Computed values

[r2SCAN+rVV10] Zr2CuSb3 (P-4m2): integrated solar absorptance A_sol of an optically flat surface = 49 %, plasmonic figure of merit −ε′/ε″ at 633 nm = 0.00, reflectance (633 nm) = 47 %, daylight transmittance at a film thickness of 10 nm = 31 %, reflectance difference between polarizations at 633 nm = 0 points, imaginary part of the interband dielectric function averaged over 800–2500 nm = 24.8
[r²SCAN] Y2Au2In (P4/mbm): volume per atom = 23.4 A^3/atom
[WC] wurtzite ZnO (P63mc), +0.8% biaxial strain in the (0001) plane: volume per atom = 12.0 A^3/atom; vs measured: unstrained ZnO (P63mc): volume = 11.80 Å³/atom (diffraction)
[GGA-PBE] hafnium(IV) nitride (Hf3N4) (R-3), spin polarization neglected: theoretical density = 7.92 g/cm^3, cohesive energy (E_coh) = 7.10 eV atom⁻¹; vs measured: Hf3N4 (cubic (c-Hf3N4), I-43d): density = 13.06 g/cm³
[TASK] NaMgAs (P4/nmm), +2% (001) biaxial strain, out-of-plane dimension fixed: harmonic mean of the directional hole effective masses = 0.519 mₑ
[LDA] ordered Nb0.5Ta0.5Mo (Fm-3m): volume per atom = 16.0 A^3/atom
[r²SCAN] SrBi2O3(TeO3) (Cmc21) (remark: without LO-TO splitting): highest phonon wavenumber at q = 0 (without LO–TO splitting) = 707 cm⁻¹
[GGA-PBEsol] AlBNP (P3m1), at 4 GPa: frequency of the lowest Γ-point optical mode (negative values denote imaginary frequencies) = 174.5 cm⁻¹, orientation-averaged phonon thermal conductivity at 300 K = 212.7 W m⁻¹ K⁻¹, lattice contribution to the thermal conductivity normal to the c axis at 300 K = 253.9 W m⁻¹ K⁻¹, lattice contribution to the c-axis thermal conductivity at 300 K = 130.5 W m⁻¹ K⁻¹, average lattice thermal conductivity of the isotopically pure crystal at 300 K = 217.7 W m⁻¹ K⁻¹
[r2SCAN+rVV10, from the Fermi surface] nickel monophosphide (NiP) (Pbca): average plasma frequency = 2.59 eV
[HSE06@PBE] lithium zirconium nitride (Li2ZrN2) (P-3m1), +2% strain along [11-20], no Poisson relaxation: calculated E_gap = 2.94 eV
[r²SCAN] T′-La2CuO4 (I4/mmm): theoretical density = 6.64 g/cm^3, signed distance to the hull of all other phases (positive above) = -7 meV per atom, density of states at the Fermi level = 0.11 per eV per atom; vs measured: La2CuO4 (Cmce): density = 7.03 g/cm³ (single crystal, annealed in N2)
[GGA-PBE] L10 NiPd: net spin moment = 0.55 Bohr magnetons per atom
[r2SCAN+rVV10] K3CoCl5 (P4/mmm): highest magnetic moment on any atom = 2.53 μ_B, J_s = 0.00 T, energy change from FM to the most stable non-FM ordering = -77.3 meV per magnetic atom
[GGA-PBE] Cs3CdBr5 (I4/mcm): theoretical density = 3.84 g/cm^3, signed distance to the hull of all other phases (positive above) = 4 meV per atom, cohesive energy (E_coh) = 2.62 eV atom⁻¹
[GGA-PBE] α-germanium monotelluride, biaxially strained by +1% in the (0001) plane: volume per atom = 28.7 A^3/atom; vs measured: unstrained GeTe (Fm-3m): volume = 26.81 Å³/atom (diffraction)
[r²SCAN] BaPtSe2 (P4/mbm), temperature: 300: τ_4ph⁻¹/τ_tot⁻¹ for heat-carrying modes (r2SCAN-BTE, T = 300 K) = 8 %, Λ_50 at 300 K (phonon BTE, r2SCAN) = 20.0 nm